Experiment gives GaInS3 (P61) a band gap of 2.73 eV (imaging spectroscopic ellipsometry). G0W0@r2SCAN, with r2SCAN's spin-orbit correction predicts that GaInS3 [Cmc21] (light: 405, lifetime: 1, gap: G0W0, bands: semilocal) has a calculated absorber band gap in the cell of 3.10 eV.